First-principles data

* Sn4SrSe5 in Immm, no. 71, -1% strain applied along the [010] axis: r²SCAN frequency of the lowest Γ-point optical mode (negative values denote imaginary frequencies) -50.28 cm^-1
* ZrSn2Se6 in C2/m: r2SCAN+rVV10 frequency of the lowest Γ-point optical mode (negative values denote imaginary frequencies) 24.18 cm^-1
* Cd3SSe2 in P3m1: r²SCAN frequency of the lowest Γ-point optical mode (negative values denote imaginary frequencies) 22.15 cm^-1, lattice thermal conductivity at 300 K, averaged over x, y and z 6.147 W/(m K), lattice thermal conductivity perpendicular to the c axis at 300 K 6.741 W/(m K), average lattice thermal conductivity of the isotopically pure crystal at 300 K 6.285 W/(m K)
* Ga8P5Sb3 in Pm, no. 6: PET-OMAD-S (machine-learned potential) frequency of the lowest Γ-point optical mode (negative values denote imaginary frequencies) 38.54 cm^-1
* Sr3BaO4 in Pm-3m, no. 221: optB88-vdW frequency of the lowest Γ-point optical mode (negative values denote imaginary frequencies) 90.44 cm^-1
* CO2 phase I: rev-vdW-DF2 (remark: doubtful: the result may have an error that comes from the set-up or the analysis) frequency of the lowest Γ-point optical mode (negative values denote imaginary frequencies) -195.5 cm^-1
* RbKPtH2 in R3m: LDA frequency of the lowest Γ-point optical mode (negative values denote imaginary frequencies) 77.39 cm^-1, average ε_∞ 3.540, direction-averaged n(0) 1.881, extraordinary minus ordinary refractive index -0.069
* ReZrSeTe3 in P3m1, no. 156: rVV10 frequency of the lowest Γ-point optical mode (negative values denote imaginary frequencies) 19.38 cm^-1
* Ta2Li in P21/m, on the lattice of Ta2Cu: r²SCAN frequency of the lowest Γ-point optical mode (negative values denote imaginary frequencies) 56.23 cm^-1
* S in P3221, +1.5% uniaxial strain along [0001], other dimensions held: rVV10 (remark: doubtful: it relaxed to a cell whose proportions differ from the given one's by over 8%) frequency of the lowest Γ-point optical mode (negative values denote imaginary frequencies) 13.84 cm^-1
* CuPtNiAl3 in P4mm: PBEsol frequency of the lowest Γ-point optical mode (negative values denote imaginary frequencies) 90.41 cm^-1
* BiIn2LiI6 in R3, no. 146: HISS frequency of the lowest Γ-point optical mode (negative values denote imaginary frequencies) 18.46 cm^-1
* Al4Ga2Sr in Cmmm, no. 65: PET-OMAD-S (machine-learned potential) frequency of the lowest Γ-point optical mode (negative values denote imaginary frequencies) 74.93 cm^-1
* Pt2RhSc in P4/mmm, no. 123, uniaxially strained by +2% along [100], zero transverse strain: HISS frequency of the lowest Γ-point optical mode (negative values denote imaginary frequencies) 121.0 cm^-1
* HfY2MgO6 in R-3, no. 148, cell parameters taken from MgLa2HfO6: HSE06 frequency of the lowest Γ-point optical mode (negative values denote imaginary frequencies) 125.9 cm^-1
* AgC4N3 in Ima2, no. 46: PET-OMat-S+D3(BJ) (machine-learned potential) frequency of the lowest Γ-point optical mode (negative values denote imaginary frequencies) 41.37 cm^-1
* SbN9 in R-3, no. 148: PET-OMat-S+D3(BJ) (machine-learned potential) frequency of the lowest Γ-point optical mode (negative values denote imaginary frequencies) 64.09 cm^-1
* B4PAsSb2 in Amm2: r²SCAN frequency of the lowest Γ-point optical mode (negative values denote imaginary frequencies) 101.5 cm^-1, lattice thermal conductivity at 300 K, averaged over x, y and z 162.4 W/(m K), average lattice thermal conductivity of the isotopically pure crystal at 300 K 195.2 W/(m K)
* AlTi3C in Pm-3m, no. 221, ε_biax = +1.2% in the (001) plane: HSE03 frequency of the lowest Γ-point optical mode (negative values denote imaginary frequencies) 212.0 cm^-1
* Au2CaBaP2 in P-3m1, no. 164: HSE06 frequency of the lowest Γ-point optical mode (negative values denote imaginary frequencies) 57.15 cm^-1
* wurtzite AlAs, under 4 GPa: PBEsol frequency of the lowest Γ-point optical mode (negative values denote imaginary frequencies) 59.70 cm^-1, lattice thermal conductivity at 300 K, averaged over x, y and z 51.95 W/(m K), lattice thermal conductivity perpendicular to the c axis at 300 K 50.78 W/(m K), lattice thermal conductivity in the c direction at 300 K 54.28 W/(m K), average lattice thermal conductivity of the isotopically pure crystal at 300 K 51.95 W/(m K); vs experiment: AlAs (F-43m) at ambient pressure: thermal conductivity = 91 W/(m K) (300 K, handbook value); AlAs (zincblende, F-43m) at ambient pressure: thermal conductivity = 91 W/(m K) (298 K), thermal conductivity = 0.8 W/(cm K)
* In2AuTi in P4/mmm, no. 123, uniaxially strained by -3.6% along [001], zero transverse strain: HSE12s+SOC frequency of the lowest Γ-point optical mode (negative values denote imaginary frequencies) 64.67 cm^-1
* HgRb2Se in Fm-3m, no. 225: PBEsol frequency of the lowest Γ-point optical mode (negative values denote imaginary frequencies) 41.78 cm^-1, average ε_∞ 6.417, direction-averaged n(0) 2.533, extraordinary minus ordinary refractive index 0.000
* HgMgS2 in Cm, no. 8: PBEsol frequency of the lowest Γ-point optical mode (negative values denote imaginary frequencies) 47.34 cm^-1, average ε_∞ 7.343, lattice thermal conductivity at 300 K, averaged over x, y and z 1.975 W/(m K), average lattice thermal conductivity of the isotopically pure crystal at 300 K 1.983 W/(m K), direction-averaged n(0) 2.710
* CsY2TlSe4 in P-6m2, -0.5% uniaxial strain along [0001]: PBEsol frequency of the lowest Γ-point optical mode (negative values denote imaginary frequencies) 38.05 cm^-1, average ε_∞ 6.997, direction-averaged n(0) 2.645, extraordinary minus ordinary refractive index -0.093
* GaInSSe in P6_3mc, no. 186, strained +1.5% in shear between [1-100] and [0001]: MACE-MPA-0+D3(BJ) (machine-learned potential) frequency of the lowest Γ-point optical mode (negative values denote imaginary frequencies) 20.55 cm^-1
* Ti2Se in P6_3/mmc, no. 194, cell parameters taken from Hf2Se: HSE06 frequency of the lowest Γ-point optical mode (negative values denote imaginary frequencies) 82.82 cm^-1
* RuNb2 in P-3m1, no. 164: MACE-MPA-0 (machine-learned potential) frequency of the lowest Γ-point optical mode (negative values denote imaginary frequencies) 144.1 cm^-1
* FrNS3 in R3m: PBEsol frequency of the lowest Γ-point optical mode (negative values denote imaginary frequencies) 63.73 cm^-1
* LiCaZnF6 in P312, on the lattice of LiSrZnF6: PBEsol frequency of the lowest Γ-point optical mode (negative values denote imaginary frequencies) 119.1 cm^-1
* L12 SnPt3 in Pm-3m, no. 221: rev-vdW-DF2 frequency of the lowest Γ-point optical mode (negative values denote imaginary frequencies) 82.21 cm^-1
* GeSi10C in P3m1, no. 156: PET-OMat-S (machine-learned potential) frequency of the lowest Γ-point optical mode (negative values denote imaginary frequencies) 66.51 cm^-1